What is the first ionisation energy of uranium? It is 598 kJ/mol.

The first ionisation energy of neptunium is 605 kJ/mol.

Plutonium's first ionisation energy is 581 kJ/mol.

The first ionisation energy of the americium atom is 576 kJ/mol.

The measured first ionisation energy of Cm is 578 kJ/mol.

Bk's first ionisation energy is 598 kJ/mol.